| Formula | Symmetry | Case | experiment | Theory | Cell volume per atom [Å³/atom] |
|---|---|---|---|---|---|
| Tl5BrCl4 | R-3m | - | - | r2SCAN+rVV10 | 32.9 |
| PtCrRhO6 | P-31c | - | - | DFT-r2SCAN | 10.0 |
| Ba3B2Hf3O12 | P-62m, #189 | - | - | DFT-PBEsol | 14.1 |
| MnNpCl5 | C2/c, #15 | - | - | r2SCAN+U+rVV10 | 31.0 |
| Y4Cu3Ga | R-3m, #166 | - | - | DFT-r2SCAN | 21.3 |
| Rb3B3C12N3H2 | P321, #150 | - | - | DFT-r2SCAN | 13.4 |
| ZrTaC2 | I4_1/amd, #141 | - | - | DFT-r2SCAN | 12.0 |
| KCaUCl6 | P-31c, #163 | - | - | r2SCAN+U | 33.0 |
| Pb3SnS4 | Cmmm | - | - | DFT-HSE06 | 26.1 |
| Cu2HfSe3 | C2/m, #12 | - | - | PET-OMat-S (machine-learned potential) | 21.2 |
| RbTiBr3 | P6_3/mmc, #194 | - | - | DFT-PBEsol | 28.7 |
| CdZn3O4 | R-3m | - | - | rVV10 | 11.2 |
| Re3Tc5OsGe | Amm2, #38 | - | - | DFT-r2SCAN | 14.3 |
| CaO2 | Pa-3, #205 | - | - | r2SCAN+D3(BJ) | 13.1 |
| PaTcIn | C2/m, #12 | - | - | DFT-r2SCAN | 22.1 |
| CrPt3 | P63/mmc | - | CrPt3 (Pm-3m): volume 14.52 Å³/atom (diffraction) | MACE-MPA-0 (machine-learned potential) | 14.9 |
| Cs2PdH4 | P4_2/mnm, #136 | uniaxially strained by +3.6% along [001] | - | DFT-r2SCAN | 24.9 |
| LaBiO3 | R3c, #161 | - | - | DFT-r2SCAN | 17.1 |
| LaCuAl2Ga | I4mm, #107 | biaxially strained by +3% in the (001) plane | - | DFT-r2SCAN | 19.9 |
| In2NP | P3m1 | - | - | BEEF-vdW | 21.3 |
| InAl2NAs2 | Cm, #8 | pressurized to 4 GPa | - | DFT-HSE06 | 18.5 |
| KBiW2O8 | I-4 | - | - | DFT-PBEsol | 14.1 |
| ScHf7Pt8Ge8 | F-43m, #216 | - | - | DFT-r2SCAN | 19.3 |
| MgHg3S4 | R3m, #160 | uniaxially strained by -1% along [1-100] | - | MACE-MPA-0 (machine-learned potential) | 26.1 |
| V2GaSn2 | Cmce, #64 | - | volume 17.69 Å³/atom (diffraction) | DFT-r2SCAN | 17.8 |
| Cu2CdGeTe4 | I-42m | +0.8% uniaxial strain along [001] | - | AM05 | 28.3 |
| γ-TeO2 | P212121 | - | volume 15.23 Å³/atom (diffraction) | DFT-r2SCAN | 15.8 |
| CdSiO3 | P21/c | - | volume 12.62 Å³/atom (293 K, diffraction) | BLYP | 13.6 |
| Rb2KUF6 | P2_1/c, #14 | - | - | r2SCAN+U | 21.1 |
| NaLa2Zr3 | P-3m1 | - | - | DFT-r2SCAN | 28.7 |
| ScTaN2 | P6_3/mmc, #194 | - | - | r2SCAN+rVV10 | 10.7 |
| FeVO4 | F222, #22 | - | FeVO4 (Cmcm): volume 11.86 Å³/atom (diffraction) | DFT-PBEsol | 10.6 |